Computed values

PSi [#12] (+3% uniaxial strain parallel to [010]) was studied in HSE06+D3(BJ), where its computed E$_{g}$ (direct) equals 0.958 eV, its E(ε) − E(0) equals 8.598 meV per atom and its axial stress under uniaxial loading (tensile positive) equals 4.720 GPa. Experimentally, unstrained PSi (Cmc21) has a band gap of 1.71 eV. AlN$_{4}$Sc$_{2}$Y [#65] ((010) in-plane biaxial strain of +1.2%) was studied in DFT-HSE06, where its computed E$_{g}$ (direct) equals 1.264 eV. Within LC-ωPBE, ordered Ge$_{1.5}$Si$_{1.5}$N$_{4}$ [#146] (uniaxial strain ∥ [0001]: +3%, transverse dimensions constant) is found to have a computed E$_{g}$ (direct) of 10.26 eV. O$_{8}$Se$_{3}$Te [#6] (+2% uniaxial strain parallel to [010]) was studied in DD-r²SCANH, where its computed E$_{g}$ (direct) equals 5.676 eV and its median optical transition energy equals 9.058 eV.